{"formula": "Nb3Te4 (P63/m, 14 atoms per cell, X-ray powder diffraction)", "source": "lab-measured", "unit cell volume": "359.6 Å³, or 25.69 Å³ per atom"}
{"formula": "CaO (Fm-3m, Z = 4, 298 K, diffraction)", "source": "lab-measured", "unit cell volume": "111.6 Å³, or 13.95 Å³ per atom"}
{"formula": "BaCu8As4 (I4/m, 26 atoms per cell)", "source": "lab-measured", "unit cell volume": "433.8 Å³, or 16.69 Å³ per atom"}
{"formula": "BaSiF6 (R-3m, hexagonal axes, Z = 3, diffraction)", "source": "lab-measured", "unit cell volume": "314 Å³, or 13.08 Å³ per atom"}
{"formula": "Li2UO4 (Pnma, 28 atoms per cell, diffraction)", "source": "lab-measured", "unit cell volume": "328.4 Å³, or 11.73 Å³ per atom"}
{"formula": "Rb2TeCl6 (K2PtCl6 type, Fm-3m, Z = 4, single crystal, Weissenberg and precession X-ray)", "source": "lab-measured", "unit cell volume": "1072 Å³, or 29.77 Å³ per atom"}
{"formula": "K2Ni2S3O12 (P213, 76 atoms per cell, diffraction)", "source": "lab-measured", "unit cell volume": "953.6 Å³, or 12.55 Å³ per atom"}
{"formula": "GdV2Al20 (CeCr2Al20 type, Fd-3m, Z = 8)", "source": "lab-measured", "unit cell volume": "3087 Å³, or 16.78 Å³ per atom"}
{"formula": "Sr3ZnNb2O9 (hexagonal perovskite, P-3m1, 15 atoms per cell, ceramic, 298 K)", "source": "lab-measured", "unit cell volume": "192.1 Å³, or 12.81 Å³ per atom"}
{"formula": "Cu5Zn8 (γ, D8_2, I-43m, Z = 4)", "source": "lab-measured", "unit cell volume": "690.8 Å³, or 13.28 Å³ per atom"}
{"formula": "C9H7N7 (Pc, Z = 2, 153 K, diffraction)", "source": "lab-measured", "unit cell volume": "453.5 Å³, or 9.86 Å³ per atom"}
{"formula": "MnAsO4 (P21/c, 24 atoms per cell, 293 K, diffraction)", "source": "lab-measured", "unit cell volume": "285.3 Å³, or 11.89 Å³ per atom"}
{"formula": "ScH14C4N2F5 (Ibam, Z = 4, 93 K, diffraction)", "source": "lab-measured", "unit cell volume": "879.6 Å³, or 8.46 Å³ per atom"}
{"formula": "SnS2 (1T layered, P-3m1, 3 atoms per cell)", "source": "lab-measured", "unit cell volume": "68.07 Å³, or 22.69 Å³ per atom"}
{"formula": "FeH16C4N2Cl4 (Pbca, 108 atoms per cell, 97 K, diffraction)", "source": "lab-measured", "unit cell volume": "1130 Å³, or 10.46 Å³ per atom"}
{"formula": "Ti3GeC2 (P63/mmc, 12 atoms per cell)", "source": "lab-measured", "unit cell volume": "146.9 Å³, or 12.24 Å³ per atom"}
{"formula": "ThGeO4 (scheelite, I41/a, 24 atoms per cell)", "source": "lab-measured", "unit cell volume": "305 Å³, or 12.71 Å³ per atom"}
{"formula": "Ti2PbC (MAX phase, P63/mmc, 8 atoms per cell)", "source": "lab-measured", "unit cell volume": "122.5 Å³, or 15.31 Å³ per atom"}
{"formula": "MnAlF5 (Cmcm, 28 atoms per cell, diffraction)", "source": "lab-measured", "unit cell volume": "336.8 Å³, or 12.03 Å³ per atom"}
{"formula": "K6Co2O5 (P42/mnm, 26 atoms per cell, 293 K, diffraction)", "source": "lab-measured", "unit cell volume": "517.8 Å³, or 19.91 Å³ per atom"}
{"formula": "GaAgTe2 (I-42d, Z = 4, diffraction)", "source": "lab-measured", "unit cell volume": "472.1 Å³, or 29.51 Å³ per atom"}
{"formula": "YbBi2ClO4 (P4/mmm, 8 atoms per cell, diffraction)", "source": "lab-measured", "unit cell volume": "129.7 Å³, or 16.21 Å³ per atom"}
{"formula": "Rb3Li4B7O14 (P3121, 84 atoms per cell, 296 K, diffraction)", "source": "lab-measured", "unit cell volume": "1062 Å³, or 12.64 Å³ per atom"}
{"formula": "Sm2SO2 (P-3m1, Z = 1, diffraction)", "source": "lab-measured", "unit cell volume": "88.18 Å³, or 17.64 Å³ per atom"}